Calculated properties

Calculations on ZB gallium monoarsenide (ε_[110] = -2.4%, uniaxial) with PBEsol yield a longitudinal sound speed in the polycrystalline material of 4.957 km s⁻¹, a polycrystalline transverse sound velocity of 2.843 km s⁻¹ and a Debye temperature from elastic constants of 333.6 K. In experiments on unstrained GaAs (F-43m), the longitudinal speed of sound is 5150 m/s, the transverse speed of sound is 3.35 km/s (single crystal, 300 K, piezoelectrically active shear mode) and the Debye temperature is 344 K (0 K).

With PET-OMAD-S (machine-learned potential), we obtain for rock-salt zirconium(IV) carbide (at 3 GPa) a longitudinal sound speed in the polycrystalline material of 7.837 km s⁻¹, a polycrystalline transverse sound velocity of 4.573 km s⁻¹ and a Debye temperature from elastic constants of 649.7 K. Measurements on ZrC (Fm-3m) at ambient pressure find a longitudinal speed of sound of 8.24 km/s (298 K). Measurements on ZrC (NaCl type, Fm-3m) at ambient pressure find a Debye temperature of 649 K (calorimetric).

With PET-OMAD-S (machine-learned potential), we obtain for auricupride (AuCu3) (at 8 GPa) a longitudinal sound speed in the polycrystalline material of 4.641 km s⁻¹, a polycrystalline transverse sound velocity of 2.167 km s⁻¹ and a Debye temperature from elastic constants of 315.4 K. Experimentally, AuCu3 (Pm-3m) at ambient pressure has a Debye temperature of 285 K (calorimetric, ordered).

With PET-OMAD-S (machine-learned potential), we obtain for B2 RhGa in Pm-3m a longitudinal sound speed in the polycrystalline material of 5.022 km s⁻¹, a polycrystalline transverse sound velocity of 2.408 km s⁻¹ and a Debye temperature from elastic constants of 340.0 K.

Calculations on hawleyite (cadmium monosulfide) with MACE-MPA-0 (machine-learned potential) yield a longitudinal sound speed in the polycrystalline material of 3.926 km s⁻¹, a polycrystalline transverse sound velocity of 1.764 km s⁻¹ and a Debye temperature from elastic constants of 199.1 K. Experiment gives CdS (P63mc) a Debye temperature of 216 K (calorimetric, low-temperature limit, T = 0; Mn impurity present). Experiment gives CdS (hexagonal, point group 6mm, P63mc) a longitudinal speed of sound of 4500 m/s, or 4.5 km/s (single crystal, extensional mode) and a transverse speed of sound of 1800 m/s, or 1.8 km/s (single crystal, shear mode).

Calculations on ordered Mg0.5Zn0.5O in P-6m2 (ε_[1-100] = +2%, uniaxial) with PBEsol yield a longitudinal sound speed in the polycrystalline material of 6.827 km s⁻¹, a polycrystalline transverse sound velocity of 3.394 km s⁻¹ and a Debye temperature from elastic constants of 506.6 K.

Calculations on LiGaGe in F-43m with PET-OMAD-S (machine-learned potential) yield a longitudinal sound speed in the polycrystalline material of 4.637 km s⁻¹, a polycrystalline transverse sound velocity of 2.776 km s⁻¹ and a Debye temperature from elastic constants of 352.5 K.

Calculations on copper in Fm-3m with PET-OMat-S (machine-learned potential) yield a longitudinal sound speed in the polycrystalline material of 4.847 km s⁻¹, a polycrystalline transverse sound velocity of 2.337 km s⁻¹ and a Debye temperature from elastic constants of 343.7 K. In the lab, it shows a longitudinal speed of sound of 4.76 km/s (293 K, ultrasonic), a transverse speed of sound of 2325 m/s, or 2.325 km/s (fcc) and a Debye temperature of 315 K (3-layer polytype, calorimetric, fitted where Cm = half of 3R).

With PET-OMAD-S (machine-learned potential), we obtain for fluorite-type strontium difluoride (at 12 GPa) a longitudinal sound speed in the polycrystalline material of 6.033 km s⁻¹, a polycrystalline transverse sound velocity of 2.845 km s⁻¹ and a Debye temperature from elastic constants of 395.1 K. Experimentally, SrF2 (Fm-3m) at ambient pressure has a Debye temperature of 380 K (from elastic constants, ultrasonic elastic constants at low temperature). Experimentally, SrF2 (fluorite, Fm-3m) at ambient pressure has a longitudinal speed of sound of 5.21 km/s (polycrystal) and a transverse speed of sound of 2.844 km/s (300 K, Hill average of single-crystal constants, ultrasonic pulse).

Calculations on rock-salt ScAs in Fm-3m with CHGNet 0.3.0 (machine-learned potential) yield a longitudinal sound speed in the polycrystalline material of 4.861 km s⁻¹, a polycrystalline transverse sound velocity of 2.298 km s⁻¹ and a Debye temperature from elastic constants of 278.7 K.

With PBEsol, we obtain for zinc-blende BP in F-43m a longitudinal sound speed in the polycrystalline material of 11.35 km s⁻¹, a polycrystalline transverse sound velocity of 7.371 km s⁻¹ and a Debye temperature from elastic constants of 1065 K. Experimentally, it has a Debye temperature of 985 K.

With PBEsol, we obtain for AlBP2 in P-4m2 (-1% uniaxial strain along [100]) a longitudinal sound speed in the polycrystalline material of 9.067 km s⁻¹, a polycrystalline transverse sound velocity of 5.314 km s⁻¹ and a Debye temperature from elastic constants of 702.4 K.

With PET-OMAD-S (machine-learned potential), we obtain for YAuPb in F-43m a longitudinal sound speed in the polycrystalline material of 3.341 km s⁻¹, a polycrystalline transverse sound velocity of 1.768 km s⁻¹ and a Debye temperature from elastic constants of 199.9 K.